{"formula": "tetragonal AlBAs₂", "sg": "P4̄m2, tetragonal", "case": "at 6 GPa", "xc": "GGA-PBEsol", "min. optical phonon freq. at Γ (imag. as negative) [cm⁻¹]": 105.7, "lattice thermal conductivity at room temperature, averaged over x, y and z [W m-1 K-1]": 81.24, "phonon thermal conductivity κph in the plane normal to c at room temperature [W m-1 K-1]": 90.43, "κL,c(300 K) [W m-1 K-1]": 62.84, "isotopically pure lattice thermal conductivity κ_pure at room temperature, averaged over x, y and z [W m-1 K-1]": 82.25}
{"formula": "orthorhombic BaBiO₂Cl", "sg": "Cmcm, orthorhombic", "xc": "r2SCAN, of the electrons alone, at long wavelengths", "n": 1.966, "linear birefringence": 0.168}
{"formula": "LiYSeCl2", "sg": "Cmcm", "xc": "r²SCAN", "calculated density [g cm⁻³]": 3.70, "E_hull (compound itself excluded from the hull) [meV/atom]": 118, "atomization energy per atom [eV atom⁻¹]": 4.31}
{"formula": "orthorhombic Mn₂CoSb", "sg": "Imm2, orthorhombic", "xc": "r²SCAN", "formation energy [eV atom⁻¹]": 0.00}
{"formula": "cation-first GaP/Si₃Ge at +2.2% strain with Ga–Si pairs", "xc": "r2SCAN", "remark": "positive if it keeps its carrier in the second material", "valence band offset [eV]": 1.09, "conduction band discontinuity [eV]": -0.143}
{"formula": "rock-salt lead selenide", "case": "-1.6% (001) biaxial strain", "xc": "GGA-PBEsol", "strain energy per atom [meV/atom]": 7.302, "⟨σ∥⟩ (tension positive) [GPa]": -2.627}
{"formula": "SrPbHf2O6", "sg": "Pmm2", "xc": "r²SCAN", "calculated minimum direct energy gap [eV]": 3.812}
{"formula": "zinc-blende SiGe", "sg": "F-43m", "case": "-2.4% biaxial strain in the (001) plane, other dimensions held", "xc": "GGA-PBEsol", "strain energy per atom [meV/atom]": 15.79, "⟨σ∥⟩ (tension positive) [GPa]": -5.138}
{"formula": "LiNO3", "sg": "R-3c", "case": "+1.6% biaxial strain in the (0001) plane", "xc": "GGA-PBEsol", "out-of-plane strain normal to (0001) [%]": -0.735}
{"formula": "tetragonal Cs₅HoTe₄", "sg": "I4₁/amd, tetragonal", "xc": "GGA-PBE", "atomic volume [Å³/atom]": 61.2}
{"formula": "Li2CuGe", "sg": "F-43m", "xc": "GGA-PBEsol", "D(E) averaged from about 0.2 eV below to about 0.2 eV above EF [states/eV per atom]": 0.255, "avg. Fermi velocity vF [10⁵ m/s]": 9.437, "G_VRH [GPa]": 47.17, "VRH Young's modulus [GPa]": 114.8, "elastic stiffness constant C11 [GPa]": 99.34, "elastic stiffness constant C12 [GPa]": 51.52}
{"formula": "beta-cobalt oxyhydroxide", "xc": "r²SCAN", "calculated density [g cm⁻³]": 5.05, "E_hull (compound itself excluded from the hull) [meV/atom]": -22, "atomization energy per atom [eV atom⁻¹]": 4.43, "measured": "density 4.92 g/cm³ (NaHF2 type, X-ray density, X-ray powder diffraction)"}
{"formula": "cubic SrYb₃O₄", "sg": "Pm3̄m, cubic", "xc": "GGA-PBEsol", "energy to promote an f electron to empty band states (Hubbard-I limit) [eV]": 0.8}
{"formula": "orthorhombic LuCoC₂", "sg": "Amm2, orthorhombic", "xc": "r2SCAN, at 300 K with vibrations", "equilibrium volume at room temperature (r2SCAN + phonons) [Å³/atom]": 11.39}
{"formula": "CsLiMoO4", "sg": "Cm", "xc": "r2SCAN, static, by perturbation theory", "static Kurtz–Perry coefficient dKP [pm/V]": 1.30, "static second-harmonic d coefficient for like polarizations in the most favorable direction [pm/V]": 1.92}
{"formula": "2H-LiNbS₂", "case": "at 6 GPa", "xc": "GGA-PBEsol", "min. optical phonon freq. at Γ (imag. as negative) [cm⁻¹]": 74.02, "lattice thermal conductivity at room temperature, averaged over x, y and z [W m-1 K-1]": 19.93, "phonon thermal conductivity κph in the plane normal to c at room temperature [W m-1 K-1]": 25.60, "κL,c(300 K) [W m-1 K-1]": 8.594, "isotopically pure lattice thermal conductivity κ_pure at room temperature, averaged over x, y and z [W m-1 K-1]": 20.44}
{"formula": "tetragonal TiAgAl₂", "sg": "P4/mmm, tetragonal", "xc": "EAM (force field)", "remark": "doubtful: it relaxed to a cell whose proportions differ from the given one's by over 8%; without LO-TO splitting", "ω_max(Γ) [cm⁻¹]": 273}
{"formula": "NaCa3SbO6", "sg": "C2/c", "xc": "r²SCAN", "total magnetic moment per atom [μB/atom]": 0.00}
{"formula": "MgInAlTe4", "sg": "I-4", "xc": "HSEsol", "calculated band-gap energy [eV]": 2.16}
{"formula": "L12 PdCu₃", "xc": "GGA-PBEsol", "atomic volume [Å³/atom]": 12.2, "measured": "volume 12.56 Å³/atom (diffraction)"}
{"formula": "tetragonal ZrHfCN", "sg": "P4/mmm, tetragonal", "xc": "r²SCAN", "calculated band-gap energy [eV]": 0.00}
{"formula": "hexagonal tantalum digermanide", "sg": "P6₂22, hexagonal", "case": "element: Ta", "xc": "r2SCAN+rVV10", "main component Vzz of the tantalum EFG tensor [10²¹ V/m²]": 5.03, "EFG asymmetry parameter η at Ta": 0.55, "CQ(¹⁸¹Ta) [MHz]": 385.86, "¹⁸¹Ta NQR transition frequency ν(±5/2 ↔ ±7/2) [MHz]": 80.07}
{"formula": "tetragonal RbIr₄P₃", "sg": "P4/mmm, tetragonal", "xc": "r²SCAN", "total magnetic moment per atom [μB/atom]": 0.00}
{"formula": "three-coordinated O vacancy next to Nb and Sr dopants in HfO₂ (Δμ(O) = −2 eV)", "xc": "r2SCAN (Freysoldt)", "thermal trap depth of the first electron [eV]": 1.86, "U parameter of the defect centre [eV]": 0.527, "E_bind [eV]": 2.25}